Computed values

| crystal | symmetry | system | functional | remark | result | experimental value |
|---|---|---|---|---|---|---|
| Cu2Hg0.75Mn0.25GeS4 | Pmn21 | disordered solid solution | r²SCAN | - | mean nearest-neighbour Hg–S distance 2.57 Å; mean nearest-neighbour Mn–S distance 2.44 Å | - |
| KZn4P3 | R-3m | hydrogen interstitial | HSE06 | - | (1+/1-) CTL above the VBM 0.87 eV; (1+/1-) CTL below the CBM 0.33 eV | - |
| Cs3B6H12Se4Br | P63mc | hydrogen self-interstitial | HSE06 | - | (1+/1-) CTL above the VBM 2.43 eV; (1+/1-) CTL below the CBM 3.19 eV | - |
| CdI2-type manganous iodide | - | - | HSE06 | - | calculated band gap Eg 3.27 eV | MnI2 (P-3m1): band gap = 4.4 eV (film, 1 layer, scanning tunnelling microscopy and spectroscopy) |
| Sc2BiTe | P63/mmc | - | r²SCAN | - | shear modulus G 38 GPa; Young modulus 96 GPa | - |
| Mn15Si26 | I-42d | - | PBE+D3 | - | spin magnetic moment μS on the manganese atom 0.00 Bohr magnetons | - |
| AgMnHF6 | P1 | - | r2SCAN+U | - | Weiss temperature θW -295 K | - |
| TiAl3-type HfGa3 | - | - | r²SCAN | - | shear modulus G 82.6 GPa; Young modulus 200 GPa; Poisson's ratio 0.21; theoretical density 9.59 g cm⁻³; K 114 GPa; universal anisotropic index 0.40 | - |
| rhombohedral Bi4Se3(0001)/TaN(10-11) (P-6m2) interface | - | - | r2SCAN+rVV10 | - | separation work 3.02 J/m2; shortest film–substrate distance 2.57 Å; ΔΦ (film relative to the substrate) 1.08 eV | - |
| fresnoite (Ba2TiSi2O8) | - | - | r²SCAN | - | mh* (ab plane) 2.7 m_0 | - |
| bilayer with BiOI on top of ZrSe2 | - | - | r2SCAN+rVV10 with HSE06 band edges | this method failed a lab check: barrier for holes | barrier height for holes going from the bottom layer to the top layer 0.844 eV | - |
| CaTi4(AsO4)6 | R-3 | at a temperature of 300 K | r²SCAN | - | median free path ℓ of the phonons that carry heat 4.2 nm; median group velocity of heat-carrying phonons 2.4 km/s; thermal-conductivity-weighted median phonon lifetime 2.4 ps | - |
| tetragonal dizinc titanate | - | (0 0 1) face, top layer half a layer of Zn, then O, from the bulk band edges | r²SCAN | - | conduction band minimum below the vacuum level 3.65 eV | - |
| ZnGa2S4 | P-42m | Zn vacancy, in the growth that favours it most | r2SCAN with HSE06 band edges | further charges may be stable | charge-state +2 formation energy (EF at the VB maximum) -0.07 eV; charge-state 0 formation energy (EF at the VB maximum) 1.52 eV; charge-state -1 formation energy (EF at the VB maximum) 2.71 eV; charge-state -2 formation energy (EF at the VB maximum) 4.39 eV | - |
| LaPt6Ge3Si | P-6m2 | - | r²SCAN | - | Bader partial charge averaged over La sites 1.64 e; Bader partial charge averaged over Pt sites -0.69 e; Bader partial charge averaged over Ge sites 0.46 e; Bader partial charge averaged over Si sites 1.14 e | - |
| CoTaSe2 | P21/c | - | r2SCAN+rVV10 | - | Co-3d N(EF) per eV per Co atom 0.14; Ta-5d N(EF) per eV per Ta atom 0.18; Se-4p N(EF) per eV per Se atom 0.031 | - |